We ran r2SCAN+D4 on LaAsTe (Pnma, no. 62) and found that its cell volume per atom is 28.6 Å3/atom. Experimentally, it has a volume of 28.05 Å³/atom (153 K, diffraction).

When silicon hexaboride (SiB₆) (Pm3̄m, no. 221) is calculated with AM05, the cell volume per atom is 9.9 Å3/atom. In experiments on it, the volume is 10.06 Å³/atom (diffraction).

We ran r2SCAN+U on BeMn₂O₄ (I4₁/amd, no. 141) and found that its cell volume per atom is 9.3 Å3/atom.

We ran PW91 on NiInSi (I4mm, no. 107) and found that its cell volume per atom is 16.6 Å3/atom.

When AgTe₂Br (P2₁/c, no. 14) is calculated with r2SCAN+rVV10, the cell volume per atom is 30.9 Å3/atom.

We ran MACE-MPA-0 (machine-learned potential) on InGaN₂ (R3m, no. 160) and found that its cell volume per atom is 13.8 Å3/atom.

We ran r2SCAN+rVV10 on Rb2InAlAs4 (P42/m) and found that its cell volume per atom is 29.1 Å3/atom.

We ran r2SCAN+D4 on lithium indium diselenide (LiInSe₂) (R3̄m, no. 166) and found that its cell volume per atom is 21.4 Å3/atom.

We ran r2SCAN on 2H-BaNiO3 (P63/mmc) and found that its cell volume per atom is 13.2 Å3/atom. Measurements on it find a volume of 13.20 Å³/atom (diffraction).

When Sc₄ZrAlSi₄ (Cmcm, no. 63) is calculated with PBE, the cell volume per atom is 18.6 Å3/atom.

When KCoCl₃ (Pnma, no. 62) is calculated with r2SCAN+U, the cell volume per atom is 23.0 Å3/atom.

When CsCl-type SbIn (Pm-3m) is calculated with PBE, the cell volume per atom is 27.5 Å3/atom. In experiments on SbIn (F-43m), the volume is 34.12 Å³/atom (diffraction).

We ran SevenNet-l3i5 (machine-learned potential) on SnHf₃O₈ (C2/m, no. 12) and found that its cell volume per atom is 12.7 Å3/atom.

When CaMn4Al8H (I4/mmm) is calculated with r2SCAN, the cell volume per atom is 14.6 Å3/atom.

When TaRuCo2 (P4/mmm) is calculated with optB88-vdW, the cell volume per atom is 12.9 Å3/atom.

We ran r2SCAN+rVV10 on BiSbIBr (C2/m, no. 12) and found that its cell volume per atom is 37.3 Å3/atom.